First-principles data

With PBE+U, we obtain for SrPbTi2O6 in Imm2 (+3% uniaxial strain along [001]) a harmonic mean of the directional hole effective masses of 1.158 m_e.

Calculations on tetragonal RhCuAl2 in P4/mmm, No. 123 with PBEsol yield a wavenumber of the lowest-lying optical phonon at the Brillouin zone centre (negative if imaginary) of 133.2 cm^-1, an e-ph resistivity at 300 K (I ∥ ab) of 11.34 μΩ cm, a c-axis ρ_e-ph at 300 K of 8.823 μΩ cm, an electron-phonon coupling parameter of 0.420 and a mean free path l_e of conduction electrons at 300 K of 16.44 nm.

With LDA, we obtain for Nb a density of states within about 0.2 eV of the Fermi energy of 1.448 states/eV per atom and an average v_F of 5.836 10⁵ m/s.

With HSE (33% exact exchange) defect and phase energies in mass action, we obtain for a crystal of GaP with beryllium doping of 10^17.7 per cm³, thermally annealed at 550 °C following 850 °C growth at anion share 0.45 under hydrogen at 10^−1 bar a dopant supersaturation of -0.627 eV.

Calculations on tetragonal RuCuNb2 in P4/mmm, No. 123 with MACE-MPA-0 (machine-learned potential) yield a ΔH_f of -0.03 eV atom⁻¹.

Calculations on K4HI3 in R3m with r2SCAN yield a crystal density of 2.59 g/cc and an E_coh per atom of 2.49 eV atom⁻¹.

With PBEsol, we obtain for cubic K3Bi (using the K3Sb cell parameters) a theoretical lowest direct bandgap of 0.417 eV.

With PBEsol, we obtain for tetragonal B2AsSb in P-4m2, No. 115 a mean atomic volume of 15.6 Å³ per atom.

Calculations on tetragonal SrPdPt in P-4m2, No. 115 ((2+2) SL) with PBE yield a density of states within about 0.4 eV of the Fermi energy of 0.537 states/eV per atom.

Calculations on Cr3O4 in Immm with r²SCAN+U yield a max. atomic moment of 2.69 Bohr magnetons, a spontaneous magnetization of 0.00 T, a spin polarization ratio at the Fermi energy (absolute value) of 0.0 % and an energy by which FM order is favored over the best competing order of -40.6 meV per magnetic atom.

With r2SCAN, we obtain for trigonal SrTiTeO6 in P312, No. 149 a crystal density of 4.76 g/cc, an energy above the convex hull of competing phases of -39 meV per atom and an E_coh per atom of 5.32 eV atom⁻¹.

With r²SCAN+D3(BJ), we obtain for a sheet of monoclinic ZrTiP2Cl2 in Pm, No. 6 (3L) a cleavage energy E_cl of 0.37 J m⁻².

Calculations on β′-MgAg with PBEsol yield a density of states within about 0.2 eV of the Fermi energy of 0.286 states/eV per atom, an average v_F of 12.86 10⁵ m/s, a polycrystalline shear modulus in the Voigt-Reuss-Hill approximation of 30.56 GPa, a Hill-averaged Young's modulus of 80.37 GPa, an elastic constant C11 of 88.55 GPa and an elastic constant C12 of 64.31 GPa. When MgAg (Pm-3m) is measured, the C11 is 85 GPa and the C12 is 56.4 GPa (at 300 K, by ultrasonic pulse-echo, on a single crystal).

With r2SCAN, we obtain for tetragonal LuSF in P4/nmm, No. 129 a crystal density of 8.17 g/cc, an energy above the convex hull of competing phases of 23 meV per atom and an E_coh per atom of 5.94 eV atom⁻¹. As measured, LuSF (hexagonal β, P63/mmc) has a density of 6.73 g/cm³ (X-ray density).

Calculations on rhombohedral Be2ZrTe4 in R-3m, No. 166 with r²SCAN+rVV10 yield a sliding barrier ΔE_slide of 3.00 meV/Å^2.

Calculations on hexagonal Ac3I in P-6m2, No. 187 with r2SCAN yield a mean atomic volume of 44.1 Å³ per atom.

With r²SCAN+rVV10, we obtain for orthorhombic LiMnGaAs2 in Pmmn, No. 59 a net spin moment of 0.00 μ_B/atom.

Calculations on ullmannite-type IrSbS (element: Sb) with r²SCAN, harmonic yield an RMS displacement of Sb along one axis at 298 K (r2SCAN) of 0.057 angstrom.

Calculations on hexagonal BaGaGe in P-6m2, No. 187 with r2SCAN yield a crystal density of 5.59 g/cc, an energy above the convex hull of competing phases of 9 meV per atom, an E_coh per atom of 3.56 eV atom⁻¹ and a total density of states (TDOS) at E_F of 0.42 per eV per atom.

With PBEsol, we obtain for monoclinic TaNb4Sb2Te2 in C2/m, No. 12 a mean linear thermal expansion coefficient at 300 K (full QHA, PBEsol) of 8.8 ×10⁻⁶ K⁻¹, an absolute ratio of negative- to positive-Grüneisen mode contributions to thermal expansion at 300 K (PBEsol) of 0.0 % and a mismatch in average coefficient of linear thermal expansion (CLTE) between 300 and 1000 K against a reference of 8 × 10⁻⁶/K (PBEsol) of 0.8 ×10⁻⁶ K⁻¹.

With PBEsol, we obtain for BaGaSnH in P3m1 a mean atomic volume of 23.3 Å³ per atom.

Calculations on cubic Ti6SnBi in Pm-3, No. 200 (nonmagnetic calculation) with PBE yield an incompressibility of 112 GPa.

With r2SCAN, we obtain for tetragonal TiRuIrIn in P4_2/mmc, No. 131 a logarithmic average phonon frequency ω_log in r2SCAN of 13.4 meV and an electron–phonon coupling constant times mean square phonon energy of 47 meV².

Calculations on beta-LiAl (uniaxially strained by -1% along [110]) with r2SCAN yield an electron-phonon coupling parameter of 0.219 and a mean free path l_e of conduction electrons at 300 K of 15.39 nm.